{"compound": "TiMnIrSn", "space_group": "No. 216", "method": "DFT-PBEsol", "remark": "doubtful: the gap is so narrow that the bands may be inverted", "hole effective mass (harmonic mean over directions) [m_0]": 0.262}
{"compound": "Zn5SeTe4", "space_group": "No. 8", "system": "uniaxial strain ε = +3% along [001]", "method": "DFT-r2SCAN", "hole effective mass (harmonic mean over directions) [m_0]": 0.243, "strain energy [meV/atom]": 6.360, "applied uniaxial stress (σ > 0 for tension) [GPa]": 2.563}
{"compound": "ScInSe2O8", "space_group": "No. 164", "method": "DFT-HSE06", "remark": "doubtful", "hole effective mass (harmonic mean over directions) [m_0]": 3.869}
{"compound": "ScSeS", "space_group": "No. 2", "method": "DFT-PBEsol", "remark": "doubtful: the gap is so narrow that the bands may be inverted", "hole effective mass (harmonic mean over directions) [m_0]": 0.164}
{"compound": "RbAuS2", "space_group": "No. 127", "method": "DFT-PBEsol", "remark": "doubtful", "hole effective mass (harmonic mean over directions) [m_0]": 7.204}
{"compound": "Ge11C", "space_group": "No. 5", "method": "DFT-r2SCAN", "hole effective mass (harmonic mean over directions) [m_0]": 0.412}
{"compound": "Ta2S5", "space_group": "No. 15", "method": "AM05", "hole effective mass (harmonic mean over directions) [m_0]": 0.404}
{"compound": "N", "space_group": "P-1", "system": "at 3 GPa", "method": "r2SCAN+D3(BJ)", "hole effective mass (harmonic mean over directions) [m_0]": 4.028}
{"compound": "InAl2Sb3", "space_group": "No. 44", "method": "mBJ", "hole effective mass (harmonic mean over directions) [m_0]": 0.205}
{"compound": "KAsSeTe", "space_group": "No. 160", "method": "DFT-PBEsol", "remark": "doubtful", "hole effective mass (harmonic mean over directions) [m_0]": 0.975}
{"compound": "orthorhombic GeS", "space_group": "No. 62", "system": "[100], [010] shear strain component = +1.8%", "method": "r2SCAN+rVV10", "hole effective mass (harmonic mean over directions) [m_0]": 1.016, "strain energy [meV/atom]": 0.513, "shear stress [GPa]": 0.435, "lab value": "unstrained GeS (orthorhombic layered, Pnma): hole mass = 1.59 m_e (along b, 77 K, ARPES)"}
{"compound": "K4BaSnSe2Te2", "space_group": "Pm", "method": "DFT-PBEsol", "hole effective mass (harmonic mean over directions) [m_0]": 1.251, "shear modulus (VRH average) [GPa]": 4.75, "polycrystalline Young's modulus (Hill) [GPa]": 12.40, "VRH Poisson's ratio": 0.304, "vL (polycrystal) [km s⁻¹]": 2.308}
{"compound": "CsLuSSe", "space_group": "R3m", "method": "DFT-PBEsol", "remark": "doubtful", "hole effective mass (harmonic mean over directions) [m_0]": 0.500}
{"compound": "FrMnSb", "space_group": "P4/nmm", "method": "DFT-PBEsol", "hole effective mass (harmonic mean over directions) [m_0]": 0.779, "shear modulus (VRH average) [GPa]": 11.61, "polycrystalline Young's modulus (Hill) [GPa]": 27.54, "largest local spin magnetic moment μ_spin [μB]": 3.762, "MAE (positive for easy axis) [meV/atom]": 0.216}
{"compound": "Cs2PbF2I4", "space_group": "No. 139", "method": "SCAN", "remark": "doubtful", "hole effective mass (harmonic mean over directions) [m_0]": 0.879}
{"compound": "Ag4Cl2IBr", "space_group": "I-4", "method": "DFT-PBEsol", "hole effective mass (harmonic mean over directions) [m_0]": 0.551}
{"compound": "Al3PAs2", "space_group": "P3m1", "method": "mTASK", "hole effective mass (harmonic mean over directions) [m_0]": 0.343}
{"compound": "CSe2", "space_group": "No. 64", "system": "at 3 GPa", "method": "r2SCAN+D3(BJ)", "hole effective mass (harmonic mean over directions) [m_0]": 0.462}
{"compound": "CaO2", "space_group": "No. 15", "method": "DFT (LDA)", "hole effective mass (harmonic mean over directions) [m_0]": 2.299}
{"compound": "Sr4Mg2BiAsSb2", "space_group": "No. 6", "method": "HLE17", "hole effective mass (harmonic mean over directions) [m_0]": 0.672}
{"compound": "Sn4RuP4", "space_group": "No. 1", "method": "DFT-PBEsol", "hole effective mass (harmonic mean over directions) [m_0]": 0.722, "shear modulus (VRH average) [GPa]": 52.14, "polycrystalline Young's modulus (Hill) [GPa]": 131.3, "highest zone-center phonon frequency of the computed cell [cm-1]": 367.2, "VRH Poisson's ratio": 0.259, "vL (polycrystal) [km s⁻¹]": 5.190}
{"compound": "Ca2C3", "space_group": "No. 58", "method": "PBEsol+D3(BJ)", "hole effective mass (harmonic mean over directions) [m_0]": 1.342}
{"compound": "AgCuAl2Te4", "space_group": "No. 121", "method": "DFT-r2SCAN", "hole effective mass (harmonic mean over directions) [m_0]": 0.289}
{"compound": "BeZnSn2As4", "space_group": "No. 82", "method": "PBEsol+D3", "hole effective mass (harmonic mean over directions) [m_0]": 0.073}
{"compound": "Cd4SSe2Te", "space_group": "No. 25", "method": "DFT-PBEsol", "hole effective mass (harmonic mean over directions) [m_0]": 0.144, "shear modulus (VRH average) [GPa]": 15.26, "polycrystalline Young's modulus (Hill) [GPa]": 41.62, "VRH Poisson's ratio": 0.364, "vL (polycrystal) [km s⁻¹]": 3.580}
{"compound": "Li3AgBr3I", "space_group": "No. 8", "method": "DFT-HSE06", "remark": "doubtful", "hole effective mass (harmonic mean over directions) [m_0]": 1.694}
{"compound": "C22H8S6", "space_group": "No. 2", "method": "r2SCAN+rVV10", "hole effective mass (harmonic mean over directions) [m_0]": 4.594}
{"compound": "In5P4As", "space_group": "No. 82", "method": "DFT-PBEsol", "hole effective mass (harmonic mean over directions) [m_0]": 0.079, "shear modulus (VRH average) [GPa]": 31.12, "polycrystalline Young's modulus (Hill) [GPa]": 80.43, "c11 [GPa]": 99.14, "c12 [GPa]": 43.34}
{"compound": "Cs2K2Cd2Te3Se", "space_group": "No. 5", "method": "DFT-PBEsol", "remark": "doubtful", "hole effective mass (harmonic mean over directions) [m_0]": 0.322}
{"compound": "CaMg2Sb2", "space_group": "No. 164", "system": "+2% isotropic strain within the (0001) plane", "method": "DFT-PBEsol", "hole effective mass (harmonic mean over directions) [m_0]": 0.194, "strain energy [meV/atom]": 6.370, "average in-plane stress (σxx + σyy)/2 (tensile > 0) [GPa]": 1.795}
{"compound": "KLi2As", "space_group": "No. 166", "method": "DFT-PBEsol", "hole effective mass (harmonic mean over directions) [m_0]": 0.306, "shear modulus (VRH average) [GPa]": 15.76, "polycrystalline Young's modulus (Hill) [GPa]": 37.76, "c11 [GPa]": 77.39, "c12 [GPa]": 10.86}
{"compound": "CdAl4P4Se", "space_group": "No. 160", "method": "DFT-PBEsol", "hole effective mass (harmonic mean over directions) [m_0]": 0.421, "shear modulus (VRH average) [GPa]": 37.26, "polycrystalline Young's modulus (Hill) [GPa]": 96.60, "c11 [GPa]": 135.3, "c12 [GPa]": 51.81}